* Hg3Zn3Se4Te2 (space group Cm, #8), at 0.5 GPa: r2SCAN+D3(BJ) calculated direct band gap 0.358 eV
* BaPtIn5 (space group P4/mmm, #123): r²SCAN formation energy per atom -0.5 eV atom⁻¹
* ZnIn2Se2S2 (space group P1, #1), V_S center, 1a site at (0.62, 0.09, 0.75): HSE06 (2+/0) defect level above the top of the valence band 0.71 eV, (2+/0) defect level below the bottom of the conduction band 1.48 eV
* lead manganese tungstate (space group Fm-3m, #225): r2SCAN+U energy separation to the next valence band of the same spin 0.01 eV
* CaCrRuP2 (space group I-4m2): r²SCAN unscreened Drude plasma energy 3.51 eV, lowest-energy plasmon 19.42 eV, percentage of solar radiation absorbed by an opaque slab 53 %, luminous transmittance of a 10 nm thick film 30 %, spectral extent of optical hyperbolicity 0.00 eV, mean imaginary part of the interband dielectric function from 800 to 2500 nm 18
* Cu5ZnAl (space group Cmcm, #63): r²SCAN average Cu Bader charge -0.37 e, average Zn Bader charge 0.20 e, average Al Bader charge 1.67 e
* K3AcOs2O9 (space group P-3m1, #164): r²SCAN average volume per atom 14 Å³ per atom
* Zn2GaO2N (space group Cmc2_1, #36), N_O center: r2SCAN with HSE06 band edges zero-phonon energy for hole capture at a centre of charge -1 1.34 eV, lattice relaxation energy for hole capture by the -1 charge state 0.33 eV, ⟨ħω⟩ (h⁺ capture, initial q = -1) 49 meV, lower bound to the Huang-Rhys S factor for hole capture at a centre in charge state -1 6.8, classical activation energy for non-radiative capture of a hole by the defect with charge -1 0.76 eV, emission peak energy for radiative hole capture in charge state -1 1.01 eV
* MgWPt6 (space group P4/mmm, #123): r²SCAN Fermi-level density of states g(E_F) in the presence of SOC 0.51 per eV per atom, binding energy per atom relative to free atoms (SOC included) 5.48 eV atom⁻¹
* CrTeSe (space group C2/m, #12): r2SCAN+rVV10 electronic density of states at the Fermi level N(E_F) 0.49 per eV per atom
* MgCrIr2 (space group P4/mmm, #123): r²SCAN imaginary part of the dielectric constant due to interband transitions at 0.5 eV 38, imaginary part of the dielectric constant due to interband transitions at 0.75 eV 30, imaginary part of the dielectric constant due to interband transitions at 1 eV 34, imaginary part of the dielectric constant due to interband transitions at 1.25 eV 41, imaginary part of the dielectric constant due to interband transitions at 1.5 eV 46, imaginary part of the dielectric constant due to interband transitions at 2 eV 32
* Sr5FeTi4O15 (space group C2/m, #12): r2SCAN+U shifted to the HSE06 gap calculated optical absorption onset relative to E_g 0.16 eV, absorption threshold for vertical transitions at α = 10 μm⁻¹ 2.58 eV, α at 589 nm (direct transitions only) 0.41 per μm, photovoltaic efficiency limit of a 0.5 μm film from direct optical transitions 17.7 %
* La12Co6Zn (space group Im-3, #204): r²SCAN slope of ln(magnetic moment) vs. ln(volume) 2.90, K 35.7 GPa
* NaSr3PdO6 (space group R-3c): r²SCAN (remark: metallic, and in good metals electrons carry most of the heat) bulk-to-shear modulus ratio 1.91, longitudinal wave velocity 5.75 km s⁻¹, speed of sound (transverse waves) 3.19 km s⁻¹, v_m 3.56 km s⁻¹, Debye temperature (Θ_D) 440 K, κ_min 1.2 W/mK
* ZrFeAs2 (space group P4/nmm): r²SCAN rigidity modulus 56.0 GPa, tensile modulus 146 GPa, transverse contraction ratio 0.30, density 7.30 g/cm³, K 124 GPa, universal anisotropic index 0.46
* In5P4As (space group I-4m2, #119): PBEsol (remark: without LO-TO splitting) top zone-centre optical mode 324 cm⁻¹
* germanium(II) selenide (space group Cmcm, #63): r2SCAN+D4 exfoliation energy per unit area 24.8 meV/Å^2, monolayer ionization potential 4.446 eV, isolated-layer net areal moment density m/A 0 μB per nm², calculated ΔE (lowest direct gap − fundamental gap, free-standing 1L) 0.00 eV, calculated ΔE_g (free-standing 1L − bulk) 0.40 eV
* LaYMn2Fe2P4 (space group C222, #21): MACE-MPA-0 (machine-learned potential) B_0 129 GPa
* Zr2PtAu (space group P21/m): r²SCAN Fermi-level density of states g(E_F) in the presence of SOC 0.64 per eV per atom
* GeSi3O8 (space group P-4): PBEsol lowest q = 0 optical phonon frequency ν_opt (minus sign if imaginary) 36.35 cm⁻¹
* La4N2Se2S (space group C2/m): r²SCAN rigidity modulus 26.1 GPa, tensile modulus 67.9 GPa, transverse contraction ratio 0.30, density 5.79 g/cm³, K 56.8 GPa, universal anisotropic index 1.8
* wurtzite-derived beta-copper(I) gallium oxide, uniaxial strain ∥ [001]: -1.6%: HSE06 strong-absorption edge at α = 10 × 10⁴ cm⁻¹ 2.779 eV, power reflection coefficient at 589 nm 15.69 %, real part of the complex refractive index at 589 nm 2.262, extinction coefficient at 589 nm 0.303, real part of the complex refractive index at 193 nm 1.919, extinction coefficient at 193 nm 0.713
* Tl3NbO4 (space group Imm2, #44): MACE-MPA-0 (machine-learned potential) average volume per atom 24 Å³ per atom
* La2MgPtO6 (space group P21/c), (111) surface, ending in O over 3 O, from the bulk band edges: r²SCAN conduction band minimum below the vacuum level 3.0 eV
* GdTbAg2S4 (space group Cmm2, #35): r²SCAN effective mass of holes in the c direction 0.71 m_0, m_h* along a 0.75 m_0, hole effective mass along b 0.78 m_0
* Sc2Ir3PtSi4 (space group P-4m2, #115): r²SCAN rigidity modulus 62.9 GPa, tensile modulus 171 GPa, transverse contraction ratio 0.36, density 10.2 g/cm³, K 195 GPa, universal anisotropic index 0.13
* Pt2CuAl (space group P4/mmm, #123): r²SCAN ω_p 4.4 eV, RMS Fermi speed 0.75 ×10⁶ m/s, density of states at the Fermi level for both spins 0.18 per eV per atom, λ_ep 0.17, λ_tr 0.20, phonon energy ħω where cumulative λ_tr(ω) reaches λ_tr/2 9.8 meV
* FexRh1−xGa3 (x = 0.25) (space group P4_2/mnm, #136), configurationally random alloy: r²SCAN energy of mixing -6.4 meV atom⁻¹, interaction parameter Ω -0.136 eV per shared site, net magnetic spin moment μ_spin 0.06 μB/atom, density 7.38 g/cm³, relative volume of mixing ΔV_mix/V_Vegard 0.4 %
* rock-salt aluminium nitride, uniaxial strain ∥ [001]: +1.5%: HSE06 calculated direct band gap 7.145 eV, harmonic mean of the directional hole effective masses 0.577 m_0, E(ε) − E(0) 2.003 meV atom⁻¹, σ_uniaxial (tensile > 0) 5.154 GPa [expt.: AlN (F-43m): smallest direct gap = 5.93 eV (film, spectroscopic ellipsometry)]
* InGa4N5 (space group I-4m2, #119): SevenNet-l3i5 (machine-learned potential) lowest q = 0 optical phonon frequency ν_opt (minus sign if imaginary) 96.56 cm⁻¹
* CsLiUCl5 (space group C2/c, #15): r2SCAN+U electron effective mass m_e* at 3° from c 4.0 m_0, electron effective mass m* along a direction tilted 3° from the reciprocal axis a* 46 m_0
* Ba2Cu3AgAs4 (space group P-4m2, #115): r²SCAN average volume per atom 21 Å³ per atom